DFT results

## Hf4BN3 (Pm-3m)
r2SCAN+rVV10 results
average volume per atom: 12 Å³ per atom

## Co3RuGa4 (Pmmm)
r²SCAN results
average volume per atom: 12 Å³ per atom

## SnW3Se8 (Imm2)
rev-vdW-DF2 results
average volume per atom: 22 Å³ per atom

## C13H16O5 (C2)
r2SCAN+rVV10 results
average volume per atom: 8 Å³ per atom

## Ag3Cl4F (Cc)
r2SCAN+rVV10 results
average volume per atom: 22 Å³ per atom

## tetragonal WSi2 (I4/mmm)
optB88-vdW results
average volume per atom: 14 Å³ per atom
observed: volume 13.48 Å³/atom (diffraction)

## Rb2SrZn2Se4 (C2/m)
r2SCAN+rVV10 results
average volume per atom: 29 Å³ per atom

## fluorite-type CoSi2
LDA results
average volume per atom: 12 Å³ per atom
observed: volume 12.87 Å³/atom (diffraction)

## W6NiGa (Pm-3), (110) in-plane biaxial strain of +3.6%
GGA-PBEsol results
average volume per atom: 15 Å³ per atom

## Al5P3As2 (Imm2), pressurized to 2 GPa
PBEsol+D3 results
average volume per atom: 21 Å³ per atom

## Sr6AsP2At3 (C2/c)
PET-MAD-S 1.6 (machine-learned potential) results
average volume per atom: 37 Å³ per atom

## Au3InBi (P3m1), +1% biaxial strain in the (0001) plane
PET-OMat-S (machine-learned potential) results
average volume per atom: 24 Å³ per atom